crystal; space group; case; theory; remark; result; measured
Sm3SbO3; C2/m; -; DFT-r2SCAN; -; "n(Sm 5d) per atom summed over filled states 1.5; centroid of the occupied Sm 5d PDOS (E_VBM = 0) -4.72 eV; n(Sb 5s) per atom summed over filled states 1.6; centroid of the occupied Sb 5s PDOS (E_VBM = 0) -9.18 eV; n(Sb 5p) per atom summed over filled states 4.0; centroid of the occupied Sb 5p PDOS (E_VBM = 0) -2.17 eV"; -
Ga2SeTe2; Imm2; -; M06; -; theoretical minimum vertical band gap 2.579 eV; Ga2SeTe2 (defect zincblende with ordered vacancy planes, F-43m): band gap 1.22 eV (optical transmission and reflectance)
Sc3NiCu2; Cmmm; -; DFT-r2SCAN; -; "ε_2 at 3 eV excluding the intraband (Drude) term 8.4; ε_2 at 5 eV excluding the intraband (Drude) term 7.3"; -
Tl(0001) on YSi(010) (CrB structure); -; -; r2SCAN+rVV10; -; "work of separation 1.30 J/m^2; W_ad (capped at 2γ_metal) 0.94 J/m^2; contact angle θ 0 °; interfacial spacing d 2.62 angstrom"; -
CsHgNiCl6; C2; -; r2SCAN+U+rVV10; -; "energy above the convex hull 130 meV/atom; theoretical density 3.59 g/cc; ΔH_f (incl. SOC) -1.029 eV per atom"; -
Se2S; C2; O_S, at the defect's most favorable μ limit; r2SCAN+rVV10 with HSE06 band edges; -; defect formation energy at mid-gap 1.23 eV; -
Ba3Sc(CO3)F7; Cmcm; S on F's site, site 16h at 0.12 0.24 0.5; DFT-HSE06; further charges may be stable; "(-/0) charge transition level above the VBM 2.74 eV; (-/0) charge transition level below the CBM 4.41 eV"; -
ordered AlAs0.6Sb0.4; Imm2; -; DFT (LDA); doubtful: it includes the strain energy of another functional's geometry; formation energy per atom -0.3 eV per atom; -
NiAgAl2; Fm-3m; -; HSE12s; -; min. optical phonon freq. at Γ (imag. as negative) 109.8 cm-1; -
FeSn2Ge; P-3m1; -; DFT-r2SCAN; the magnetic order is undecided; "maximum local moment m_max 2.31 μ_B; magnetic polarization J 0.00 T; magnitude of the spin polarization at the Fermi level 0.00 %; min(E_non-FM) − E_FM -13 meV per magnetic atom"; -
CdBeTe2; I-42d; -; GW (G₀W₀@r2SCAN); -; "theoretical smallest valence-to-conduction band separation at the same k-point 3.05 eV; quasiparticle renormalization factor Z at the VBM 0.79; Z factor at the conduction band edge 0.81; theoretical band gap with SOC 2.76 eV; theoretical lowest direct bandgap including spin-orbit interaction 2.76 eV"; -
yttrium scandate; R3c; -; MACE-MPA-0 (machine-learned potential); -; average volume per atom 13 A^3/atom; -
LiNiVO4; P4322; temperature: 300; Boltzmann equation in r2SCAN+U; without scattering by spins; "average lattice thermal conductivity at 300 K (r2SCAN+U) 6.49 W/(m·K); lattice thermal conductivity along the least conductive direction at 300 K (BTE, r2SCAN+U) 6.39 W/(m·K); ratio of maximum to minimum directional lattice thermal conductivity at 300 K from the Boltzmann transport equation with r2SCAN+U 1.05"; -
zinc selenite; Pbca; -; PET-MAD (a learned potential that was trained on r2SCAN), at its own relaxed structure and not DFT's; -; average volume per atom 13 A^3/atom; volume 13.40 Å³/atom (diffraction)
BaSn; I4_1/amd; -; DFT-r2SCAN; -; electronic DOS at the Fermi energy 0.23 per eV per atom; -
Ca3Au2Zn; P4/mmm; -; DFT-r2SCAN; -; "volume-normalised absorption cross-section of a small spherical particle in water over 400–700 nm 41 μm²/μm³; volume-normalised absorption cross-section of a small spherical particle in water over 700–1350 nm 3.7 μm²/μm³"; -
Cl as an interstitial at the interface of NiGe(010) on Ge(001); -; 1.55×10¹⁴ per cm²; DFT-r2SCAN; "another sort of site lies lower; a nearly equal site gives another shift; a lone dopant may differ; an idealized interface; this method failed its lab check"; partitioning energy (bulk NiGe minus bulk Ge) 1.15 eV; -
BaAgIn2Ga; I4mm; -; DFT-r2SCAN; -; "stiffness matrix element C11 86.8 GPa; stiffness matrix element C12 18.5 GPa; stiffness matrix element C13 40.0 GPa; stiffness matrix element C33 82.7 GPa; stiffness matrix element C44 34.3 GPa; stiffness matrix element C66 26.5 GPa"; -
LaMn2Ge2; I4/mmm; -; DFT-r2SCAN; -; "Bader volume averaged over La sites 22.4 Å3; Bader volume averaged over Mn sites 14.7 Å3; Bader volume averaged over Ge sites 23.5 Å3"; -
ordered Ba0.5Ca0.5F2; I4_1/amd; -; DFT-PBEsol; -; static relative permittivity 10; -
S71Ge29 glass; -; -; r2SCAN+rVV10; a learned potential made the glass; "average Z*(Ge) 2.44 e; average Z*(S) -1.00 e"; -
Ni3RhPd; P-1; -; DFT-r2SCAN; -; magnetic moment 0.8 μB/atom; -
Cs6AlAs3; P2_1/m; -; r2SCAN+rVV10; -; "NN Al–As separation 2.42 angstrom; NN Cs–As separation 3.61 angstrom; first-neighbor distance r(Cs–Cs) 3.61 angstrom"; -
GaAlP2; R3m; interstitial Al, in the growth that favours it most; r2SCAN with HSE06 band edges; further charges may be stable; "formation energy at the VBM for charge state +3 0.38 eV; formation energy at the VBM for charge state +2 1.37 eV"; -
La2AgScTe5; Cmc2_1; -; r2SCAN+rVV10; -; "mean Bader effective charge Q_B of Ag -0.03 e; mean Bader effective charge Q_B of La 1.72 e; mean Bader effective charge Q_B of Sc 1.67 e; mean Bader effective charge Q_B of Te -1.02 e"; -
CoMn2Ni6; C2/m; -; DFT-PBEsol; -; mean distance d_avg of the 12 nearest atoms from the Mn site 2.480 angstrom; -
Ge3As2Se6; R-3m; (01-18) surface, ending in half a plane of Ge over Se, Ge, Se and As; r2SCAN+rVV10; -; Δz of surface Ge (positive away from the slab center) -0.18 angstrom; -
In5As3Se3; Cm; -; r2SCANh; -; theoretical VBM–CBM gap 1.2 eV; -
Lu2O2(O2); C2/m; -; DFT-HSE06; -; theoretical VBM–CBM gap 5.9 eV; -
K2SeI6; I4/m; -; r2SCAN+rVV10; -; bulk elastic modulus 17 GPa; -
TiVMoCo; F-43m; -; DFT-r2SCAN; -; electronic DOS at the Fermi energy 0.39 per eV per atom; -
SrSiP2; I-42d; -; r2SCAN+SOC; -; thermopower of the undoped material at 900 K assuming DOS-proportional scattering 687 μV/K; -